Calculated properties

[r²SCAN] AlB2-type zirconium diboride: G_iso = 238 GPa, Young's modulus of a randomly oriented polycrystal = 538 GPa, Poisson's ratio (polycrystalline average) = 0.132, C11 = 577 GPa, C12 = 55.4 GPa, C13 = 122 GPa; vs measured: shear modulus 220 GPa (ceramic), Young's modulus 450 GPa (ceramic), Poisson's ratio 0.15 (hexagonal), C11 567.8 GPa (single crystal, 300 K), C12 57 GPa (hexagonal), C13 120.5 GPa (single crystal, 300 K)